DFT results

Calculations on SrGeSe3 (space group C2/m) with r2SCAN+rVV10 shifted to the HSE06 gap yield a calculated absorption edge offset above Eg of 0.41 eV, a threshold energy for direct absorption of 10 per micrometer of 2.63 eV, a direct absorption coefficient at 589 nm of 0.00 per μm and a η_max of an ideal 0.5 μm thick solar cell (direct transitions only) of 13.7 %.
Calculations on Fe5HfP3 (space group P21/m) with r2SCAN meta-GGA yield a ⟨q_Bader⟩(Hf) of 1.79 e, a ⟨q_Bader⟩(Fe) of 0.26 e and a ⟨q_Bader⟩(P) of -1.04 e.
With HSE12s, we obtain for EuAg (space group Pnma) a volume of 32.2 Å^3/atom. Experiment gives it a volume of 29.95 Å³/atom (diffraction).
Calculations on Ni2FeTa (space group P4/mmm) with PBEsol+DMFT yield a largest persistent d-electron local moment in the paramagnet of 0.627 μ_B, a largest equal-time local magnetic moment of any d shell of 1.812 μ_B and a ratio of the quasiparticle effective mass to the band mass of 1.657.
With DD-RSH-CAM, we obtain for Al_i in t-AlF3 a (-1/0) charge transition level above the VBM of 12.51 eV and a (-1/0) charge transition level below the CBM of 2.78 eV.
Calculations on SnInNi4Ba2 (space group P-3m1) with r2SCAN meta-GGA yield a formation enthalpy of -0.24 eV per atom.
With r2SCAN meta-GGA, we obtain for Pt3Nb2 (space group Immm) a Drude plasma frequency of 5.98 eV, a Fermi-surface rms average of vF of 6.25 ×10⁵ m/s, a λ × ρ0 of 8.94 ×10⁻¹⁶ Ω m², a lowest Drude plasma frequency of 3.89 eV, a Drude plasma energy (maximum over directions) of 7.47 eV and a resistivity scaling figure of merit ρλ for the best axis of 6.05 ×10⁻¹⁶ Ω m².
With r2SCAN+U, we obtain for CrMnSr2O6 (space group P4/mmm) an incompressibility of 188 GPa.
Calculations on NaRb2AsBr2Cl4 (space group I4/mmm) (lattice parameters set to Cs2NaAsBr2Cl4 values) with r2SCAN meta-GGA yield a calculated VBM–CBM gap of 3.09 eV.
With r2SCAN meta-GGA, we obtain for AuK3O2 (space group Ibam) a ρ_calc of 4.70 g/cm3, a formation energy ΔEcp relative to the most competing phases of 47 meV/atom and an E_coh of 3.06 eV per atom.
With M05-2X, we obtain for ordered Mg0.5Cd0.5S0.5Se0.5 (space group P3m1) ((0001)-plane biaxial strain: +3%, cell clamped out of plane) a calculated direct band gap of 4.389 eV.
Calculations on WTeSe3I (space group P-1) with r2SCAN+rVV10 yield an energy above hull (E_hull) of 47 meV/atom, an E_coh of 3.70 eV per atom, a ρ_calc of 6.61 g/cm3 and a ΔEf with SOC of -0.276 eV per atom.
Calculations on SnPdCuS4 (space group Imma) with r2SCAN meta-GGA yield a net spin moment of 0.00 μ_B/atom.
With r2SCAN meta-GGA, we obtain for GaZn2Au2Y (space group P-3m1) a formation enthalpy of -0.48 eV per atom.
With r2SCAN meta-GGA, we obtain for InSn (space group P21/m) a formation enthalpy of 0.07 eV per atom.
Calculations on SnZnCu2SeTe3 (space group Cm) ((001)-plane biaxial strain: +1%) with r2SCAN meta-GGA yield a longest Se–X distance (X = first-shell neighbor) of 2.633 Å and a strain along the (001) plane normal of -1.175 %.
With r2SCAN with HSE06 band edges, we obtain for V_O in BaSbO2Cl (space group Cmcm) (at the allowed chemical potentials that minimize its formation energy) (remark: further charges may be stable) a defect formation energy at the valence band maximum (q = +2) of -1.39 eV, a defect formation energy at the valence band maximum (q = +1) of 0.18 eV, a defect formation energy at the valence band maximum (q = 0) of 1.67 eV, a defect formation energy at the valence band maximum (q = -1) of 5.08 eV and a defect formation energy at the valence band maximum (q = -2) of 8.95 eV.
With SCAN+rVV10, we obtain for Re2NiO8 (space group P-3m1) ((0001)-plane biaxial strain: +3%, cell clamped out of plane) a largest single-site spin moment (m_max) of 1.727 μ_B, a strain energy Es of 10.00 meV/atom and an average in-plane stress (tensile positive) of 3.796 GPa.
Calculations on Zn3SSeTe (space group Imm2) with DFT (PBEsol) (remark: doubtful) yield a static εr of 10.7.
With r2SCAN meta-GGA, we obtain for Pt4LaSi12 (space group Im-3) a single-crystal elastic constant C11 of 192 GPa, a single-crystal elastic constant C12 of 117 GPa and a single-crystal elastic constant C44 of 9.9 GPa.
Calculations on melt-quenched amorphous Ge–Sb–Te–Se (10 at.% Ge, 25 at.% Sb, 10 at.% Te and 55 at.% Se) with r2SCAN+rVV10 (remark: a learned potential made the glass; this method failed its lab check; its conductivities tend to be low) yield an Allen–Feldman κ at 600 K of 0.148 W m-1 K-1.
Calculations on interstitial Sr in β-Sr2SiO4 (space group P21/c) with r2SCAN with HSE06 band edges (remark: further charges may be stable) yield a number of unpaired electrons in the +2 charge state of 0.00, a number of unpaired electrons in the +1 charge state of 1 and a number of unpaired electrons in the 0 charge state of 0.00.
With r2SCAN meta-GGA, we obtain for AuSrBaGe3 (space group Fmmm) an average Bader volume per Ba atom of 27.1 Å3, an average Bader volume per Sr atom of 20.8 Å3, an average Bader volume per Au atom of 30.9 Å3 and an average Bader volume per Ge atom of 26.8 Å3.
With DFT-LDA, we obtain for Rh_Fe in Al2Fe (space group Fddd) (site fraction 1/16) (remark: doubtful) a total spin magnetic moment of the cell of 0.017 μ_B and a largest single-site spin moment (m_max) of 0.005 μ_B.